{"compound": "Ag1 Cs3 I3 Rb1", "space_group": "R-3m, #166", "method": "r2SCAN+rVV10", "static dielectric constant": 7.5}
{"compound": "zinc blende GaP", "space_group": "F-43m, #216", "measured": "volume = 20.24 Å³/atom (diffraction)", "method": "GFN1-xTB (tight binding)", "average volume per atom [Å³ per atom]": 22.5}